[r²SCAN+rVV10] BrI₄InSr₂ in I4/mcm: volume = 36.7 Å³/atom
[rev-vdW-DF2] SSeTe₂W₂ in P3m1, -1.5% (0001) biaxial strain: lowest optical phonon at the zone centre (negative if imaginary) = 23.05 cm⁻¹
[r²SCAN+rVV10] KO₅PPd in C2/m: density = 3.67 g/cm³, cohesive energy = 4.55 eV/atom
[HSE06 hybrid DFT] ZnSe2O5 in Pbcn: theoretical band gap = 4.41 eV
[PET-MAD-S 1.6 (machine-learned potential)] NbTaMo2 in Fm-3m (remark: without LO-TO splitting): highest zone-center phonon = 204 cm-1
[r2SCAN meta-GGA] 9R lithium in R3̄m: density of states within about 0.2 eV of the Fermi level = 0.458 states/eV per atom, mean Fermi velocity = 8.518 10⁵ m/s, Drude plasma energy (mean over directions) = 6.788 eV, Drude plasma energy (in the basal plane) = 6.765 eV, Drude plasma energy (along c) = 6.833 eV, resistivity times mean free path, ρλ (mean over directions) = 9.729 10⁻¹⁶ Ω m² [experiment: Li (Im-3m): plasma energy = 6.4 eV (by fitting optical data), plasma energy = 6.4 eV (Drude fit to optical data)]
[r2SCAN meta-GGA] Ca2Ni3Ge2 in R-3m: density = 5.14 g/cm³, energy above competing phases = 286 meV/atom, cohesive energy = 3.92 eV/atom, states at Fermi level = 0.57 per eV per atom
[DFT (PBEsol)] tungsten molybdenum carbide (WMoC) in I4₁md: bulk modulus = 317 GPa
[r2SCAN meta-GGA] barium palladium arsenide (BaPdAs₂) in Cmcm: theoretical band gap = 0.00 eV
[r2SCAN meta-GGA] Eu2Nb2O7 in Fd-3m: largest atomic moment = 6.43 μB, magnetisation = 1.10 T, size of the spin polarisation at Fermi level = 100 %, lead of parallel spins over the best other order = 20 meV per magnetic atom
[r²SCAN+rVV10] BrCs₂GeI₃ in Cmc2₁: density = 4.30 g/cm³, energy above competing phases = 10 meV/atom, cohesive energy = 2.88 eV/atom
[r2SCAN meta-GGA] rhombohedral sodium hexafluoroarsenate in R3̄ (remark: without LO-TO splitting): highest zone-center phonon = 684 cm-1